First-principles data

Compound, Space group, Theory, Remark, Formation energy [eV per atom], experiment
Br4Cs2Pb, C2/m, HSE, -, -1.60, -
CuOSbTh, P4/nmm, MACE-MPA-0 (machine-learned potential), -, -1.78, -
Na2PbCl6, R-3, r²SCAN+rVV10, -, -1.47, -
CsF3K2, P-3m1, HSE, -, -2.75, -
Ti5W3In2, P4/m, r²SCAN, -, -0.14, -
rhombohedral B13C2, -, r²SCAN, -, -0.09, -
ordered Na2.5Li0.5Sb0.5As0.5, R3m, r²SCAN, -, -0.53, -
KNa2CuO2, I4/mmm, LAK, doubtful: it includes the strain energy of another functional's geometry, -1.33, -
Y2RhIrSi4, Amm2, r²SCAN, -, -0.99, -
Ba2La3N6Np, C2/m, r²SCAN, -, -1.28, -
FGaO, P2_1/c, r²SCAN, -, -2.41, -
Ag2Y, I4/mmm, r²SCAN, -, -0.32, formation enthalpy = -79.8 kJ/mol (high-temperature direct synthesis calorimetry)
ordered Na0.5Li1.5BeTe2, Cm, r²SCAN+rVV10, -, -0.80, -
CaIn2Pt2, P2_1/m, r²SCAN, -, -0.78, -
Ca3OTe2, P-3m1, SevenNet-0 (machine-learned potential), -, -1.85, -
GaMgPt, P6_3/mmc, HSE, doubtful: it includes the strain energy of another functional's geometry, -0.79, -